{"compound": "Cu3Mo2O9", "space_group": "P-1", "method": "harmonic phonons (r²SCAN, with PBEsol+U's Born charges)", "vibrational entropy S_vib at 298 K (r2SCAN) [J/(mol K)]": 312, "lowest r2SCAN phonon frequency at zone-boundary points q = G/2 (negative if imaginary) [cm-1]": 40, "r2SCAN maximum zone-center phonon frequency without the nonanalytic correction [cm-1]": 956, "average phonon frequency ⟨ω⟩ calculated with r2SCAN [cm-1]": 367, "vibrational zero-point energy at the r²SCAN level [meV atom⁻¹]": 68.2, "r2SCAN most negative phonon frequency (0 if no imaginary modes) [cm-1]": 0}
{"compound": "Cs2NaGaF6", "space_group": "Fm-3m", "method": "PBEsol, quasi-harmonic to first order, at constant pressure", "isobaric heat capacity Cp at 300 K (PBEsol) [J/(mol K)]": 237}
{"compound": "HfCo₂Si₂", "space_group": "I4/mmm, #139", "method": "PBEsol", "frequency of the lowest Γ-point optical mode (negative values denote imaginary frequencies) [cm-1]": 142.8, "direction-averaged CLTE at 300 K [10⁻⁶/K]": 7.601, "heat-capacity-weighted average of the mode Grüneisen parameters at 300 K": 1.710, "isobaric heat capacity at 300 K [J/(mol K)]": 108.85, "entropy at 298.15 K [J/(mol K)]": 122.00}
{"compound": "hexagonal niobium diboride", "method": "PBEsol with the coupling to phonons", "electronic specific heat coefficient γ [mJ/(mol K²)]": 4.06, "expt.": "Sommerfeld coefficient 2.22 mJ/(mol K²) (roughly, below 10 K, by relaxation calorimetry, on a polycrystal)"}
{"compound": "LuNi₂B₂C (lutetium nickel borocarbide)", "space_group": "I4/mmm, #139", "method": "PBEsol", "frequency of the lowest Γ-point optical mode (negative values denote imaginary frequencies) [cm-1]": 110.8, "direction-averaged CLTE at 300 K [10⁻⁶/K]": 6.902, "heat-capacity-weighted average of the mode Grüneisen parameters at 300 K": 1.391, "isobaric heat capacity at 300 K [J/(mol K)]": 115.08, "entropy at 298.15 K [J/(mol K)]": 123.78}
{"compound": "Sc₄SN₃", "space_group": "Pm3̄m, #221", "method": "PBEsol", "direction-averaged CLTE at 300 K [10⁻⁶/K]": 12.26, "heat-capacity-weighted average of the mode Grüneisen parameters at 300 K": 2.418, "isobaric heat capacity at 300 K [J/(mol K)]": 167.20, "entropy at 298.15 K [J/(mol K)]": 155.84}
{"compound": "SrZn₅", "space_group": "P6/mmm, #191", "method": "PBEsol", "entropy at 298.15 K [J/(mol K)]": 240.06}
{"compound": "ScCuS₂", "space_group": "P3m1, #156", "method": "PBEsol", "entropy at 298.15 K [J/(mol K)]": 113.56}
{"compound": "LaO(OH) (lanthanum oxyhydroxide)", "space_group": "P2₁, #4", "method": "PBEsol, harmonic", "PBEsol first phonon gap edge ratio (upper/lower, 1 if gapless)": 1.15, "ZPE (PBEsol) [meV atom⁻¹]": 112.4, "phonon entropy at 298 K calculated with the PBEsol functional [J/(mol K)]": 77.6}
{"compound": "LaZn", "space_group": "Pm3̄m, #221", "method": "PBEsol", "direction-averaged CLTE at 300 K [10⁻⁶/K]": 11.43, "heat-capacity-weighted average of the mode Grüneisen parameters at 300 K": 1.096, "isobaric heat capacity at 300 K [J/(mol K)]": 50.96, "entropy at 298.15 K [J/(mol K)]": 95.94}
{"compound": "TiAl3-type NbGa₃", "method": "PET-OMAD-S (machine-learned potential)", "entropy at 298.15 K [J/(mol K)]": 136.28}
{"compound": "LaTeCl", "space_group": "P4/nmm, #129", "method": "r²SCAN+rVV10, quasi-harmonic to first order, at constant pressure, with the electrons' part, if any", "heat capacity at constant pressure at 300 K (r2SCAN) [J/(mol K)]": 73.8}
{"compound": "NbRu₂Al", "space_group": "Fm3̄m, #225", "method": "PBEsol", "frequency of the lowest Γ-point optical mode (negative values denote imaginary frequencies) [cm-1]": 203.3, "direction-averaged CLTE at 300 K [10⁻⁶/K]": 6.091, "heat-capacity-weighted average of the mode Grüneisen parameters at 300 K": 1.749, "isobaric heat capacity at 300 K [J/(mol K)]": 91.36, "entropy at 298.15 K [J/(mol K)]": 103.20}
{"compound": "LiGaH₄ (lithium gallium hydride)", "space_group": "I4₁/a, #88", "method": "PBEsol, harmonic, at constant volume", "constant-volume heat capacity at 298 K (PBEsol, harmonic approximation) [J/(mol K)]": 78.6}
{"compound": "CdMgSe2", "space_group": "P3m1", "method": "PBEsol", "entropy at 298.15 K [J/(mol K)]": 153.72}
{"compound": "chalcopyrite zinc tin arsenide (ZnSnAs2)", "method": "PET-OMAD-S (machine-learned potential)", "frequency of the lowest Γ-point optical mode (negative values denote imaginary frequencies) [cm-1]": 58.09, "direction-averaged CLTE at 300 K [10⁻⁶/K]": 6.216, "heat-capacity-weighted average of the mode Grüneisen parameters at 300 K": 0.692, "isobaric heat capacity at 300 K [J/(mol K)]": 94.92, "entropy at 298.15 K [J/(mol K)]": 148.76, "expt.": "heat capacity 96.4 J/(mol K), standard entropy 163.7 J/(mol K)"}
{"compound": "Al₂NP", "space_group": "P4̄m2, #115", "method": "PET-OMAD-S (machine-learned potential)", "frequency of the lowest Γ-point optical mode (negative values denote imaginary frequencies) [cm-1]": 211.6, "direction-averaged CLTE at 300 K [10⁻⁶/K]": 5.713, "heat-capacity-weighted average of the mode Grüneisen parameters at 300 K": 0.995, "isobaric heat capacity at 300 K [J/(mol K)]": 75.76, "entropy at 298.15 K [J/(mol K)]": 66.24}
{"compound": "Fe4NiAl8", "space_group": "I4/mmm", "method": "PBEsol, harmonic", "PBEsol first phonon gap edge ratio (upper/lower, 1 if gapless)": 1, "ZPE (PBEsol) [meV atom⁻¹]": 52.3, "phonon entropy at 298 K calculated with the PBEsol functional [J/(mol K)]": 273}
{"compound": "Zr₂TiC₃", "space_group": "I4/mmm, #139", "method": "PET-OMAD-S (machine-learned potential)", "frequency of the lowest Γ-point optical mode (negative values denote imaginary frequencies) [cm-1]": 167.1, "direction-averaged CLTE at 300 K [10⁻⁶/K]": 7.583, "heat-capacity-weighted average of the mode Grüneisen parameters at 300 K": 1.900, "isobaric heat capacity at 300 K [J/(mol K)]": 113.34, "entropy at 298.15 K [J/(mol K)]": 100.26}
{"compound": "Rh3Pt", "space_group": "Pm-3m", "method": "PBEsol", "direction-averaged CLTE at 300 K [10⁻⁶/K]": 7.789, "heat-capacity-weighted average of the mode Grüneisen parameters at 300 K": 2.345, "isobaric heat capacity at 300 K [J/(mol K)]": 100.12, "entropy at 298.15 K [J/(mol K)]": 131.60}
{"compound": "Ca₂ReH₆", "space_group": "Fm3̄m, #225", "system": "element: H", "method": "PBEsol, harmonic, at constant volume", "constant-volume heat capacity at 298 K (PBEsol, harmonic approximation) [J/(mol K)]": 129.6}
{"compound": "Ra₂AcSbO₆", "space_group": "R3̄, #148", "method": "PBEsol, harmonic, at constant volume", "constant-volume heat capacity at 298 K (PBEsol, harmonic approximation) [J/(mol K)]": 212}
{"compound": "rock-salt strontium telluride (SrTe)", "space_group": "Fm3̄m, #225", "method": "PBEsol", "direction-averaged CLTE at 300 K [10⁻⁶/K]": 15.31, "heat-capacity-weighted average of the mode Grüneisen parameters at 300 K": 1.458, "isobaric heat capacity at 300 K [J/(mol K)]": 49.92, "entropy at 298.15 K [J/(mol K)]": 91.70}
{"compound": "Li6HgBi", "space_group": "R-3m", "method": "r²SCAN+rVV10, harmonic, at constant volume", "harmonic heat capacity at 298 K by r2SCAN [J/(mol K)]": 177.6}